[r²SCAN] LaSr2Ge6 (P6/mmm): imaginary part of the dielectric constant due to interband transitions at 3 eV = 8.7, imaginary part of the dielectric constant due to interband transitions at 5 eV = 6.7
[r²SCAN+rVV10] C8H7FO3 (C2): elastic constant C11 = 18.7 GPa, elastic constant C12 = 8.9 GPa, elastic constant C13 = 15.0 GPa, elastic constant C22 = 53.4 GPa, elastic constant C23 = 3.0 GPa, elastic constant C33 = 38.2 GPa
[r²SCAN] non-crystalline Al0.4286O0.4286N0.1429, N interstitial (N_i), mean over sites (remark: the same calculation in HSE06 failed its lab check in oxides; a learned potential made the glass): (1+/0) donor level above the valence band = 1.01 eV, acceptor ionization energy (0/1-) = 1.62 eV, (1-/2-) double acceptor level above the valence band = 2.42 eV, (2-/3-) triple acceptor level above the valence band = 2.12 eV, (1+/1-) transition level above the valence band = 1.32 eV, (0/2-) transition level above the valence band = 2.02 eV
[r²SCAN+U] columbite cobalt niobate(100) slab, outermost layer half a plane of Co, subsurface O: E_surf = 1.14 J/m²
[r²SCAN] hexagonal Tb(OH)3 (P63/m): phonon free energy Fph(50 K) = 163 meV/atom, phonon free energy Fph(100 K) = 162 meV/atom, phonon free energy Fph(200 K) = 155 meV/atom, phonon free energy Fph(298 K) = 143 meV/atom, phonon free energy Fph(600 K) = 74 meV/atom, phonon free energy Fph(1000 K) = -64 meV/atom
[PBEsol, with HSE06's band energies] Ag2InAlO4 (P-3m1): percentage of hole resistivity due to acoustic phonon scattering (rounded to the nearest 5%) = 20 %, τm (holes) = 12 fs, μp ∥ c (uniaxial crystal) = 7 cm² V⁻¹ s⁻¹, μp along the axis of maximum hole mobility, from full matrix elements = 14 cm² V⁻¹ s⁻¹, thermopower magnitude at a hole density of 10¹⁸ cm⁻³ from the same model = 730 μV K⁻¹, hole DOS effective mass from the HSE06 band structure = 12.55 m_e
[r²SCAN] In3Ni2Sc4Si (Pm): density = 5.88 g/cm^3, ΔE vs. competing phases = 100 meV/atom, cohesive energy per atom = 4.30 eV atom⁻¹, density of states at the Fermi energy = 0.53 per eV per atom
[r²SCAN] 2H-tungsten disulfide, H interstitial defect neighboring a N atom occupying a S lattice site (H_i–N_S): binding energy of the complex (positive means attraction) for N_S[1-] + H_i[1+] -> (N_S–H_i)[0] = 2.82 eV
[GLLB-SC] Mg4Hg4S7Se (P3m1): harmonic average of the effective mass of holes over crystal directions = 0.457 m_e
[r²SCAN] Rh3P2 (P-4m2): imaginary part of the dielectric constant due to interband transitions at 0.5 eV = 50, imaginary part of the dielectric constant due to interband transitions at 0.75 eV = 36, imaginary part of the dielectric constant due to interband transitions at 1 eV = 22, imaginary part of the dielectric constant due to interband transitions at 1.25 eV = 15, imaginary part of the dielectric constant due to interband transitions at 1.5 eV = 14, imaginary part of the dielectric constant due to interband transitions at 2 eV = 19
[r²SCAN] InCu2BS4 (I-4): powder d_eff = 42.0 pm/V, d_max for E(2ω) ∥ E(ω) = 57.4 pm/V, Miller's delta = 0.138 pm/V
[PET-OMAD-S (machine-learned potential)] hexagonal diamond (carbon): stiffness matrix element C44 = 433.9 GPa, maximum phonon frequency at Γ (simulation cell) = 1281 1/cm, polycrystalline Poisson's ratio ν (Hill average) = 0.086, polycrystalline longitudinal sound velocity = 17.51 km/s, transverse acoustic velocity vT in polycrystalline form = 11.79 km/s, θD from elastic constants = 2153 K; vs lab value: C (Fd-3m): Debye temperature 2230 K (compiled low-temperature limit); C (diamond, Fd-3m): Poisson's ratio 0.07 (CVD), longitudinal speed of sound 18.21 km/s (derived from measured elastic constants), transverse speed of sound 12.3 km/s (derived from measured elastic constants)